Simulation summary

| formula | symmetry | case | observed | functional | remark | result |
|---|---|---|---|---|---|---|
| Ag2CdGeTe3Se | Cm | at 300 K | - | r2SCAN+rVV10 | - | frequency at 50% cumulative lattice thermal conductivity for 100 nm grains 33 cm⁻¹; frequency at 90% cumulative lattice thermal conductivity for 100 nm grains 85 cm⁻¹ |
| iron palladium boride Fe2PdB2 | P4/mbm | - | - | SevenNet-0 (machine-learned potential) | doubtful: it relaxed to a cell whose proportions differ from the given one's by over 8% | arithmetic mean of the Voigt and Reuss shear moduli 43.69 GPa; Hill-averaged Young's modulus 121.9 GPa; C11 263.8 GPa; C12 214.6 GPa; C13 168.4 GPa; C33 189.0 GPa |
| copper cobalt gallium sulfide CuCo4GaS8 | F-43m | at 600 K | - | r²SCAN | - | force from third-order IFCs as % of that from second-order IFCs at classical thermal displacements 19; Γ_4ph as a percentage of Γ_total for heat-carrying phonons 8; 100 × κC/(κP + κC) 3 |
| YSc2Pt3 intermetallic | P4/mmm | - | - | r²SCAN | - | formation energy from the elements -1.29 eV/atom |
| nickel disilicide | Fm-3m | +1.5% biaxial strain in the (001) plane | unstrained NiSi2 (Fm-3m): volume = 13.17 Å³/atom (diffraction) | WC | - | cell volume per atom 13.3 Å³/atom |
| spinel Y2ZnS4 | - | - | - | r²SCAN | - | conduction-band density-of-states effective mass 0.27 m_e; conduction-band effective DOS at room temperature 3.5e+18 per cm³; energy separation between the two lowest conduction bands 1.35 eV; hole effective mass mp* 1.0 m_e; density-of-states mass md* for holes 2.3 m_e; effective density of states in the valence band at room temperature 8.9e+19 per cm³ |
| MnFe3Co3Pt intermetallic | P4mm | - | - | LDA | not the ground state; doubtful | K0 241 GPa |
| Ni2Zn intermetallic | P-3m1 | - | - | r²SCAN | - | Drude plasma frequency 3.35 eV; √⟨v_F²⟩ 3.40 ×10⁵ m/s; resistivity–mean free path product (ρλ) 16.3 ×10⁻¹⁶ Ω m²; minimum plasma energy ħω_p 3.28 eV; maximum plasma energy ħω_p 3.49 eV; ρ × λ (best axis) 14.4 ×10⁻¹⁶ Ω m² |
| AlPS2Se2 | P1 | - | - | r²SCAN | - | min. optical phonon freq. at Γ (imag. as negative) 76.08 cm⁻¹; mean electronic dielectric constant ε∞ 5.277; long-wavelength index of refraction (isotropic average) 2.297 |
| barium calcium titanium hydride BaCa2Ti2H14 | I4/mmm | at 600 K | - | r²SCAN | - | frequency at 50% cumulative lattice thermal conductivity for 100 nm grains 70 cm⁻¹; frequency at 90% cumulative lattice thermal conductivity for 100 nm grains 213 cm⁻¹ |
| Na5SbO5 | C2/c | - | - | r²SCAN | - | conduction-band density-of-states effective mass 0.43 m_e; conduction-band effective DOS at room temperature 7.2e+18 per cm³; energy separation between the two lowest conduction bands 1.35 eV; hole effective mass mp* 12 m_e; density-of-states mass md* for holes 14 m_e; effective density of states in the valence band at room temperature 1.3e+21 per cm³ |
| Zn3Be3Se4S2 | Cm | - | - | r²SCAN | - | net spin moment 0.00 Bohr magnetons per atom |
| niobium rhenium selenide NbReSe4 | Pm | - | - | r2SCAN+D3(BJ) | - | K0 51 GPa |
| SbHBrCl6 | P1 | - | - | r2SCAN+rVV10 | - | cell volume per atom 29.2 Å³/atom |
| sodium tantalum niobium telluride Na2TaNbTe4 | P-6m2 | - | - | HSE | - | calculated bandgap 0.75 eV |
| MnCo | P-6m2 | - | - | OFR2 | - | electronic density of states near the Fermi level (within about 0.2 eV) 1.304 states/eV per atom; ⟨vF⟩ 3.152 10⁵ m/s |
| magnesium cadmium selenide Mg2CdSe3 | Cc | Mg vacancy, site 4a at 0 0.08 0, in the growth that favours it most | - | r2SCAN+rVV10 with HSE06 band edges | - | defect formation energy with EF halfway between the VBM and CBM 1.80 eV |
| Hf5S3Se6Te | P3m1 | - | - | LDA | - | electronic density of states near the Fermi level (within about 0.4 eV) 0.167 states/eV per atom |
| ScxZr1−xAu3 (x = 0.75) | Pmmn | random mixed crystal | - | r²SCAN | - | energy of mixing -2.1 meV per atom; ΔH_mix/[x(1 − x)] -0.044 eV per shared site; density 14.91 g/cc; volume in excess of the Vegard's law prediction 0.0 % |
| 2H-tungsten diselenide | P6_3/mmc | +3.38% shear strain between [1-100] and [11-20] | - | DD-RSH-CAM | - | 50th-percentile optical transition energy 4.801 eV |
| Be8HgCd7Si16As32(1 1 0) slab | I-4 | - | - | r²SCAN | - | surface formation energy 0.74 J/m² |
| barium neptunium sulfide Ba4NpS6 | R-3c | - | - | r2SCAN+rVV10 | - | in-plane (ab) hole effective mass 1.8 m_e; hole effective mass along the c axis 8.7 m_e |
| SrxCa1−xWO4 (x = 0.5) | I4_1/a | random mixed crystal | - | r²SCAN | - | formation energy from the elements -2.88 eV/atom |
| La3RuZn2 | P4/mmm | - | - | HISS | - | cell volume per atom 25.7 Å³/atom |